DFT results

[GGA-PBE] orthorhombic Ba2Bi3 (Fmmm): V/N = 39.9 Å^3/atom [experiment: Ba2Bi3 (Immm): volume = 38.43 Å³/atom (293 K, diffraction)]
[rigid-ion Morse (force field)] akimotoite (MgSiO3) (R-3): V/N = 9.3 Å^3/atom [experiment: volume = 8.75 Å³/atom (diffraction)]
[r2SCAN+rVV10] monoclinic Tl2Pt3S4 (P2/m): V/N = 21.2 Å^3/atom
[r²SCAN] rhombohedral NbIO6 (R-3): V/N = 12.4 Å^3/atom
[r2SCAN+U] Li3Ni2SbO6 (C2/m): V/N = 9.4 Å^3/atom [experiment: volume = 9.40 Å³/atom (298 K, diffraction)]
[HSE] rhombohedral bismuth orthoborate (R3c): V/N = 13.2 Å^3/atom [experiment: BiBO3 (P21/c): volume = 13.07 Å³/atom (diffraction)]
[PET-OMat-S (machine-learned potential)] cubic gallium phosphide: V/N = 20.9 Å^3/atom [experiment: volume = 20.24 Å³/atom (diffraction)]
[r²SCAN] triclinic Zn2AlSn5 (P-1): V/N = 28.3 Å^3/atom
[LDA] orthorhombic NbPt2 (Immm): V/N = 15.2 Å^3/atom [experiment: volume = 15.60 Å³/atom (diffraction)]
[r2SCAN+rVV10] trigonal LiGeI3 (P3m1): V/N = 34.2 Å^3/atom
[r²SCAN] cubic GdHf3H8 (Pm-3m): V/N = 9.4 Å^3/atom
[LDA] CuAu-ordered InGaP2, +1% equibiaxial strain in (001): V/N = 22.6 Å^3/atom